Simulation summary

rev-vdW-DF2 run on ZrS2Br2 (P-1), nanosheet, 4-layer slab (remark: doubtful: the cell may not be fully relaxed) finished: theoretical direct gap Eg,dir = 1.383 eV
r2SCAN+rVV10 run on CaTl3Na3I8 (R-3m) finished: lattice vibrational free energy at 50 K = 11 meV/atom, lattice vibrational free energy at 100 K = 0.0 meV/atom, lattice vibrational free energy at 200 K = -38 meV/atom, lattice vibrational free energy at 298 K = -88 meV/atom, lattice vibrational free energy at 600 K = -287 meV/atom, lattice vibrational free energy at 1000 K = -611 meV/atom
r2SCAN+rVV10 run on VSe2 (C2/m) finished: density ρ = 5.50 g cm⁻³
HSE06+D3 run on CF2OS (P21/c), under biaxial strain of -1.5% in the (010) plane finished: theoretical direct gap Eg,dir = 4.980 eV
PBEsol, with HSE06's band energies run on B1 BaO finished: share of electron resistivity from LA and TA phonon scattering (nearest 5%) = 5 %, electron momentum scattering time = 12 fs, electron mobility μe along the most favorable axis, from full electron–phonon matrix elements = 42 cm²/(V s), magnitude of the Seebeck coefficient at an electron concentration of 10¹⁸ cm⁻³ in that model = 460 μV K⁻¹, electron density-of-states effective mass (HSE06) = 1.17 m₀, μ(m*_DOS/m0)^(3/2) for electrons = 53 cm²/(V s)
r2SCAN+U run on YCu3O2(SeO3)2Cl (Pmmn) finished: density ρ = 4.78 g cm⁻³, energy relative to competing phases = -20 meV/atom
r2SCAN+U run on CrFeCoO4 (Imma) finished: effective density of states in the valence band at 300 K = 2.6e+20 per cm³, energy separation to the next valence band of the same spin = 0.09 eV, energy distance to the opposite-spin VBM = 0.08 eV
r2SCAN run on SnCrAgSe2S2 (Imm2) finished: number of 4d electrons per silver atom in filled states = 9.8, occupied Ag 4d band center relative to the valence band maximum = -3.41 eV, number of 3d electrons per chromium atom in filled states = 4.7, occupied Cr 3d band center relative to the valence band maximum = -2.30 eV, number of 5s electrons per tin atom in filled states = 1.3, occupied Sn 5s band center relative to the valence band maximum = -7.98 eV
r2SCAN+rVV10 run on ReCsH2Cl8 (P-1) finished: formation energy relative to the convex hull = 7 meV/atom, cohesive energy Ec = 3.08 eV per atom, density ρ = 3.45 g cm⁻³, ΔHf (incl. SOC) = -1.082 eV per atom
r2SCAN+U+rVV10 run on CsCrCl3 (C2/c) finished: atomic volume = 27.4 Å³/atom [measured: CsCrCl3 (P63mc): volume = 28.38 Å³/atom (diffraction)]
r2SCAN run on Ru2ZnSr3O9 (P-3m1) finished: average spin moment per Ru atom including induced moments = 2.68 μB
r2SCAN run on InNi2PtSc4 (R-3m) finished: theoretical bandgap energy = 0.00 eV
r2SCAN+U run on Np2RbBr11 (Ibam) finished: avg. Bader charge (Rb) = 0.90 e, avg. Bader charge (Np) = 2.16 e, avg. Bader charge (Br) = -0.47 e
r2SCAN run on MgCaSiO4 (Pnma) (remark: elastically unstable) finished: density ρ = 3.28 g cm⁻³ [measured: density = 3.047 g/cm³ (298 K)]
r2SCAN run on Mg6PdIn (P4/mmm) finished: density of electronic states at εF = 0.30 per eV per atom
r2SCAN run on Zn5PdY2 (Cmcm) finished: Vzz at the Pd nucleus = 11.5 ×10²¹ V/m², palladium electric field gradient (EFG) asymmetry parameter = 0.06, modulus of the palladium nuclear quadrupole coupling e²Qq/h = 183 MHz, highest-frequency Pd NQR line = 54.8 MHz
r2SCAN run on Pd9Ge2Bi (P4/mmm) finished: ε2^inter(3 eV) = 13, ε2^inter(5 eV) = 6.9
r2SCAN run on YPd5Sn (P4/mmm) finished: incompressibility = 135 GPa
optB88-vdW run on PbCsI2Br (Pnma) finished: formation energy from the elements = -1.17 eV per atom
r2SCAN run on Mn4TiZr (C2/m) finished: density ρ = 6.43 g cm⁻³, cohesive energy Ec = 4.02 eV per atom, total density of states (TDOS) at EF = 0.52 per eV per atom
r2SCAN run on Sn2Mo3Ti (P4/mmm) finished: atomic volume = 17.9 Å³/atom
r2SCAN run on (01-12)-oriented Ru3Hf2Sb2 surface (R3m), outermost layer half a plane of Ru, subsurface 2 Hf finished: work function = 3.72 eV
r2SCAN with HSE06 band edges run on Lu5Si3/Si(001), with segregated Sb (remark: this method failed its lab check) finished: electron injection barrier = 0.21 eV, hole injection barrier = 0.91 eV
r2SCAN run on In9Rh4La11 (Cmmm) finished: number of 5s electrons per indium atom in filled states = 1.2, occupied In 5s band centre relative to EF = -5.42 eV, number of 5p electrons per indium atom in filled states = 2.0, occupied In 5p band centre relative to EF = -1.60 eV